Sr<sub>3</sub>Li<sub>4</sub>Si<sub>2</sub>N<sub>6</sub> (C2/m, No. 12)
functional: r²SCAN
calculated bandgap energy: 2.54 eV

Zn(IO3)2 (P21)
functional: r²SCAN
n (E ∥ b): 1.871
index of refraction (polarization at polar angle 72° from z, azimuth 180° from x): 2.008
index of refraction (polarization at polar angle 18° from z, azimuth 0° from x): 2.029

alpha′-Ga<sub>2</sub>S<sub>3</sub> (Cc, No. 9)
functional: r2SCAN0
calculated bandgap energy: 3.96 eV
measured: band gap 3.05 eV (monoclinic, single crystal, 300 K, thermoreflectance)

YLaTe<sub>3</sub> (Pnma, No. 62)
functional: r2SCAN+rVV10
mean Bader charge on lanthanum atoms: 1.71 e
mean Bader charge on yttrium atoms: 1.85 e
mean Bader charge on tellurium atoms: -1.19 e

Sr<sub>3</sub>SeS<sub>2</sub> (Immm, No. 71), hole-type charge carriers
functional: r2SCAN + spin-orbit coupling
S at carrier concentration 1e+18 cm⁻³ and T = 600 K: 625 μV K⁻¹
S at carrier concentration 1e+19 cm⁻³ and T = 600 K: 428 μV K⁻¹
S at carrier concentration 1e+20 cm⁻³ and T = 600 K: 241 μV K⁻¹
S at carrier concentration 1e+21 cm⁻³ and T = 600 K: 107 μV K⁻¹

Pt<sub>5</sub>Pd<sub>2</sub>Zr (I4/mmm, No. 139)
functional: r²SCAN
intraband plasma frequency Ω<sub>p</sub>: 4.0 eV
rms Fermi velocity: 0.30 ×10⁶ m/s
ω<sub>log</sub>: 12 meV
root-mean-square phonon energy ħω_2 weighted by electron–phonon coupling: 14 meV
λ⟨(ħω)²⟩: 69 meV²
λ-weighted median phonon energy: 12 meV

InPtSr (Pnma, No. 62), In_Pt + Pt_In antisite pair, charge: 0
functional: r²SCAN
total energy change on exchanging the positions of two nearby atoms: 1.60 eV

Zn<sub>6</sub>Ag<sub>5</sub>La<sub>3</sub> (Immm, No. 71)
functional: r²SCAN
ΔE<sub>f</sub>: -0.28 eV per atom

Cr2TiS4 (C2/m)
functional: r2SCAN + spin-orbit coupling
m<sub>orb</sub>(Ti) for M ∥ b: -0.013 μ_B

CrSe2 (P-3m1)
functional: PBEsol+DMFT at 600 K with a fixed double counting
proportion of states on the magnetic ions at the poorer edge of the DMFT band gap, defined as 0 if the gap is absent or set by a broad band: 0.00 %

CrRbGe<sub>2</sub>Cl<sub>8</sub> (P-3, No. 147)
functional: r2SCAN+U+rVV10
effective density of states in the valence band at 300 K: 1.8e+20 cm⁻³
ΔE to next VB (same spin): 0.17 eV
energy offset to the valence-band maximum of the other spin channel: 0.14 eV

CaLaSi2 (Amm2)
functional: HSE06
frequency of the lowest Γ-point optical mode (negative values denote imaginary frequencies): 147.5 cm-1

AlMgLiF<sub>6</sub> (P321, No. 150)
functional: r2SCAN+rVV10
shear modulus μ: 52 GPa
Young modulus: 130 GPa

La<sub>4</sub>ON<sub>3</sub> (Cmmm, No. 65)
functional: r²SCAN
bulk elastic modulus: 133 GPa

ScAg<sub>2</sub>NaCl<sub>6</sub> (R3, No. 146)
functional: HSE06
calculated minimum direct energy gap: 4.574 eV

ilmenite-type SnZnO<sub>3</sub> (R-3, No. 148), neutral V<sub>Zn</sub>, Zn-rich conditions
functional: r²SCAN
formation energy before relaxation: 7.61 eV
change in net magnetic moment: 2 μ_B

La<sub>4</sub>N<sub>2</sub>S<sub>3</sub> (Pnnm, No. 58), hole-type charge carriers
functional: r2SCAN + spin-orbit coupling
largest ratio of power factor to scattering time at 300 K: 6.8 ×10¹⁰ W/(m K² s)
largest ratio of power factor to scattering time at 600 K: 13 ×10¹⁰ W/(m K² s)
largest ratio of power factor to scattering time at 900 K: 18 ×10¹⁰ W/(m K² s)

MnK<sub>2</sub>Si<sub>4</sub>O<sub>10</sub> (P-1, No. 2)
functional: HSE06
calculated min. direct gap: 4.16 eV

PdS2 (C2/m)
functional: HSE06 + spin-orbit coupling
S (undoped, τ ∝ 1/DOS, 600 K): 64 μV K⁻¹
S (undoped, τ ∝ 1/DOS, 900 K): 50 μV K⁻¹

LaGd3S6 (P21/m)
functional: r²SCAN
largest sphere-integrated spin magnetisation: 6.97 μ_B

Al(111) on top of Ba<sub>3</sub>As<sub>2</sub>O<sub>8</sub>(0001)
functional: r2SCAN+rVV10
shortest interfacial contact distance: 2.00 angstrom
interface dipole (ID): 3.50 eV

ordered GaTe<sub>0.5</sub>Se<sub>0.5</sub> (R3m, No. 160)
functional: r²SCAN
crystallographic density D<sub>x</sub>: 5.00 g/cm³
decomposition energy ΔE<sub>d</sub> (compound minus competing phases): 35 meV per atom
cohesive energy: 3.15 eV per atom

Nd₂TiVO₆ (111) surface (C2/m)
functional: r²SCAN
remark: 4f levels left out
VBM depth below vacuum: 3.27 eV

Al<sub>5</sub>La<sub>4</sub>Sr (P4/mmm, No. 123)
functional: r²SCAN
spectral width of the hyperbolic regime: 0.00 eV
absorptive part ε<sub>2</sub> of the interband dielectric function averaged from 800 to 2500 nm: 34